Task: estimate the r²SCAN result for hexagonal BaAlBO3F2 in P6_3/m, No. 176.
Answer: calculated band-gap energy 7.21 eV
As measured, BaAlBO3F2 (P-62c) has an optical gap of 7.52 eV (UV absorption edge).

Task: estimate the r²SCAN result for trigonal IrCaSiO6 in P-31c, No. 163.
Answer: mean atoms-in-molecules (AIM) charge on Ca 1.68 e, mean atoms-in-molecules (AIM) charge on Ir 2.26 e, mean atoms-in-molecules (AIM) charge on Si 3.31 e and mean atoms-in-molecules (AIM) charge on O -1.21 e

Q: What does Boltzmann equation in r2SCAN give for hexagonal TiRu2Ge in P6_3/mmc, No. 194 (remark: without scattering by electrons; metallic, and in good metals electrons carry most of the heat; the lattice part leaves out scattering by electrons, so may be too high)?
A: The ratio of maximum to minimum directional lattice thermal conductivity at 300 K from the Boltzmann transport equation with the r2SCAN functional is 1.26, the lowest principal lattice thermal conductivity at 300 K from the phonon Boltzmann equation with r2SCAN force constants is 2.23 W/(m·K) and the r²SCAN-calculated mean κ_ph at 300 K is 2.4 W/(m·K).
In the lab, TiRu2Ge (Fm-3m) shows a thermal conductivity of 11.2 W/(m K) (polycrystal, 300 K, less the electrons' part, PPMS thermal transport).

Q: What does r2SCAN+U give for rhombohedral CoMgLa2O6 in R-3, No. 148?
A: The K/G is 2.35, the longitudinal wave velocity is 6.28 km/s, the shear wave velocity is 3.27 km/s, the mean sound velocity v_m is 3.66 km/s, the characteristic Debye temperature Θ is 483 K and the minimum lattice thermal conductivity κ_min is 1.4 W/(m·K).

Task: estimate the r²SCAN result for cubic FeMn2Ge in F-43m, No. 216.
Answer: manganese 3d occupation number per atom 5.8, mean energy of the filled manganese 3d states measured from the Fermi level -2.65 eV, iron 3d occupation number per atom 6.9, mean energy of the filled iron 3d states measured from the Fermi level -2.23 eV, germanium 4s occupation number per atom 1.5 and mean energy of the filled germanium 4s states measured from the Fermi level -9.86 eV

Q: What does r²SCAN give for LaIr2Ga2 in I4/mmm?
A: The elastic constant C11 is 210 GPa, the elastic constant C12 is 100 GPa, the elastic constant C13 is 87.1 GPa, the elastic constant C33 is 184 GPa, the elastic constant C44 is 58.1 GPa and the elastic constant C66 is 79.0 GPa.

Task: estimate the HSE result for triclinic CoF2·2H2O in P-1, No. 2.
Answer: calculated smallest valence-to-conduction band separation at the same k-point 5.13 eV

Task: estimate the r²SCAN result for tetragonal Ca2Sr2P2O in I4/mmm, No. 139.
Answer: energy above hull (E_hull) 0.0 meV/atom, atomization energy per atom 4.41 eV atom⁻¹ and mass per unit volume 3.37 g/cm3

Task: estimate the r²SCAN result for rhombohedral BiSr3NaO6 in R-3c, No. 167 (calculated at 300 K).
Answer: Λ_median of heat-carrying phonons 33 nm, median group velocity of heat-carrying phonons 2.7 km/s and median τ of heat-carrying phonons 11 ps

Task: estimate the r2SCAN+U+rVV10 result for monoclinic NiCuI4 in C2, No. 5.
Answer: absolute local spin moment on Cu including SOC 0.32 μ_B and absolute local spin moment on Ni including SOC 1.53 μ_B

Q: What does r²SCAN give for LiTl2PdF6 in I4/mmm?
A: The atomic volume is 14.4 Å³ per atom.

Task: estimate the r²SCAN result for PrOs4B4 in P42/n.
Answer: plasma energy ħω_p 2.06 eV, rms electron group velocity at E_F 1.68 ×10⁵ m/s, ρ_0λ product 21.2 ×10⁻¹⁶ Ω m², ω_p,min 2.01 eV, maximum plasma frequency 2.16 eV and resistivity–mean free path product along the best axis 18.8 ×10⁻¹⁶ Ω m²

Task: estimate the r2SCAN + spin-orbit coupling result for negative charge carriers (e⁻) in orthorhombic VLuO4 in Cmcm, No. 63.
Answer: Seebeck coefficient at 600 K and a carrier concentration of 1e+18 cm⁻³ -638 uV/K, Seebeck coefficient at 600 K and a carrier concentration of 1e+19 cm⁻³ -440 uV/K, Seebeck coefficient at 600 K and a carrier concentration of 1e+20 cm⁻³ -248 uV/K and Seebeck coefficient at 600 K and a carrier concentration of 1e+21 cm⁻³ -99 uV/K

Task: estimate the r2SCAN + spin-orbit coupling result for positive charge carriers (holes) in hexagonal Zn3Ba4F14 in P-62m, No. 189 (remark: The holes are so heavy that they may hop rather than move in bands, which the calculation assumes).
Answer: Seebeck coefficient at 300 K and a carrier concentration of 1e+18 cm⁻³ 895 uV/K, Seebeck coefficient at 300 K and a carrier concentration of 1e+19 cm⁻³ 697 uV/K, Seebeck coefficient at 300 K and a carrier concentration of 1e+20 cm⁻³ 499 uV/K and Seebeck coefficient at 300 K and a carrier concentration of 1e+21 cm⁻³ 302 uV/K

Q: What does r2SCAN+rVV10 give for orthorhombic ScAgBaTe3 in Cmcm, No. 63?
A: The ΔE_f is -1.35 eV atom⁻¹.

Q: What does r²SCAN give for cubic PaLi3O4 in Pm-3n, No. 223?
A: The atomic volume is 9.9 Å³ per atom.

Q: What does r²SCAN give for the orthorhombic Nb2TiGe6(001) surface in C222, No. 21 (6.8-Å-thick slab)?
A: The surface energy is 1.93 J/m^2.

Q: What does r²SCAN give for triclinic Sr2MgZn2Sn2P4O16 in P1, No. 1?
A: The mean atoms-in-molecules (AIM) charge on Sr is 1.72 e, the mean atoms-in-molecules (AIM) charge on Mg is 1.77 e, the mean atoms-in-molecules (AIM) charge on Zn is 0.97 e, the mean atoms-in-molecules (AIM) charge on Sn is 1.19 e, the mean atoms-in-molecules (AIM) charge on P is 3.86 e and the mean atoms-in-molecules (AIM) charge on O is -1.56 e.

Q: What does GW (G₀W₀@r2SCAN) give for S replacing O (site 4 of 4) in monoclinic BaH2I2O7 in C2/c, No. 15 (substituted fraction x = 1/14)?
A: The calculated largest energy gap near the Fermi level is 4.590 eV and the calculated energy separation between the highest filled and lowest empty states is 4.590 eV.

Task: estimate the r2SCAN+rVV10 result for orthorhombic HfAg2Cs2S4 in C222, No. 21.
Answer: effective mass of electrons along the crystallographic a axis 0.45 m_e, electron m* (∥ b) 0.53 m_e and c-axis electron effective mass 0.59 m_e

Q: What does r2SCAN+rVV10 give for amorphous Al0.5Sr0.32Ti0.18O1.43 (remark: a learned potential made the glass; this method failed its lab check; its conductivities tend to be low)?
A: The thermal conductivity at 100 K from Allen-Feldman theory is 0.428 W/(m·K), the thermal conductivity at 150 K from Allen-Feldman theory is 0.586 W/(m·K), the thermal conductivity at 200 K from Allen-Feldman theory is 0.696 W/(m·K), the thermal conductivity at 250 K from Allen-Feldman theory is 0.774 W/(m·K), the thermal conductivity at 400 K from Allen-Feldman theory is 0.905 W/(m·K) and the thermal conductivity at 500 K from Allen-Feldman theory is 0.948 W/(m·K).

Task: estimate the r2SCAN+U result for monoclinic Mo3Li4O8 in C2, No. 5.
Answer: net spin moment 0.00 μB/atom

Q: What does HSE give for a neutral O vacancy defect (next to 2 Ge and 1 Ti) in orthorhombic TiGeO4 in Pmc2_1, No. 26 (24 atoms per supercell, pure elements as reference) (remark: doubtful: it includes the strain energy of another functional's geometry)?
A: The E_f is 3.60 eV.

Q: What does r²SCAN give for cubic NbLaO4 in F-43m, No. 216?
A: The ΔE_f is -3.11 eV atom⁻¹.